* Rb2UOs3O12 (C2): hybrid DFT (HSE06) calculated smallest valence-to-conduction band separation at the same k-point 0.28 eV
* C21H14N2O (P2_1, monoclinic): hybrid DFT (HSE06) calculated smallest valence-to-conduction band separation at the same k-point 3.23 eV, calculated Eg^SOC 3.21 eV
* ScLi4SbO6 (C2, monoclinic): DFT (r2SCAN) calculated smallest valence-to-conduction band separation at the same k-point 4.65 eV, calculated Eg^SOC 4.50 eV
* HfNdSi4C2N5 (Cc, monoclinic): hybrid DFT (HSE06) (remark: 4f levels left out) calculated smallest valence-to-conduction band separation at the same k-point 2.33 eV
* rubidium disilicate (C2/c, monoclinic): hybrid DFT (HSE06) calculated smallest valence-to-conduction band separation at the same k-point 5.78 eV, calculated Eg^SOC 5.78 eV
* thallium americium sulfide (Tl3AmS3) (P2_1/m, monoclinic): hybrid DFT (HSE06) calculated smallest valence-to-conduction band separation at the same k-point 1.55 eV
* ScCuPbSeS2 (Cmcm, orthorhombic): hybrid DFT (HSE06) calculated smallest valence-to-conduction band separation at the same k-point 2.02 eV, calculated Eg^SOC 1.25 eV, calculated Eg^dir (with SOC) 1.89 eV
* silver scandium telluride (AgScTe2) (P-3m1, trigonal): GW (G0W0@r²SCAN) calculated smallest valence-to-conduction band separation at the same k-point 1.73 eV, Z factor at the valence band edge 0.77, quasiparticle renormalization factor Z at the CBM 0.72, calculated Eg^SOC 0.78 eV, calculated Eg^dir (with SOC) 1.47 eV
* Rb2Sr(SeO3)2 (R-3m): hybrid DFT (HSE06) calculated smallest valence-to-conduction band separation at the same k-point 5.78 eV, calculated Eg^SOC 5.72 eV
* Ge2VO6 (Cmmm, orthorhombic): r²SCAN+U calculated smallest valence-to-conduction band separation at the same k-point 1.55 eV
* Mn4Be3Ge3O12Se (P-43n, cubic): hybrid DFT (HSE06) calculated smallest valence-to-conduction band separation at the same k-point 3.93 eV
* Sn2ZnSr2OS6 (P-42_1m, tetragonal): DFT (r2SCAN) calculated smallest valence-to-conduction band separation at the same k-point 2.51 eV [experiment: band gap 3.52 eV]
* silver(II) hexafluoroantimonate (P-1, triclinic): hybrid DFT (HSE06) calculated smallest valence-to-conduction band separation at the same k-point 3.07 eV, calculated Eg^SOC 3.03 eV
* cesium rubidium calcium bromide (CsRbCaBr4) (I4mm, tetragonal): hybrid DFT (HSE06) calculated smallest valence-to-conduction band separation at the same k-point 5.60 eV, calculated Eg^SOC 5.40 eV
* CeNa8Si6O18 (R-3m, rhombohedral): hybrid DFT (HSE06) calculated smallest valence-to-conduction band separation at the same k-point 3.95 eV, calculated Eg^SOC 3.87 eV
* cesium thallium lead chloride (Cs3Tl3PbCl8) (R-3m, rhombohedral): hybrid DFT (HSE06) calculated smallest valence-to-conduction band separation at the same k-point 4.43 eV, calculated Eg^SOC 4.12 eV, calculated Eg^dir (with SOC) 4.13 eV
* ZnAlPSe (R3m): r²SCAN+rVV10 calculated smallest valence-to-conduction band separation at the same k-point 2.63 eV
* C11H15FN2O5 (C2, monoclinic): r²SCAN+rVV10 calculated smallest valence-to-conduction band separation at the same k-point 3.41 eV
* Bi6GeSe10 (R-3m, rhombohedral): hybrid DFT (HSE06) calculated smallest valence-to-conduction band separation at the same k-point 0.84 eV, calculated Eg^SOC 0.18 eV, calculated Eg^dir (with SOC) 0.18 eV
* barium monotelluride (Immm, orthorhombic): hybrid DFT (HSE06) calculated smallest valence-to-conduction band separation at the same k-point 1.91 eV
* barium aluminum oxide (BaAl4O7) (C2/c, monoclinic): hybrid DFT (HSE06) calculated smallest valence-to-conduction band separation at the same k-point 5.41 eV
* cesium potassium lithium chloride (CsK2LiCl4) (Cmcm, orthorhombic): hybrid DFT (HSE06) calculated smallest valence-to-conduction band separation at the same k-point 6.47 eV, calculated Eg^SOC 6.45 eV
* C17H14N4OS (P-1, triclinic): hybrid DFT (HSE06) calculated smallest valence-to-conduction band separation at the same k-point 3.54 eV, calculated Eg^SOC 3.46 eV
* potassium sodium tin phosphide (K3Na2SnP3) (Cmce, orthorhombic): r²SCAN+rVV10 calculated smallest valence-to-conduction band separation at the same k-point 1.49 eV, calculated Eg^SOC 1.46 eV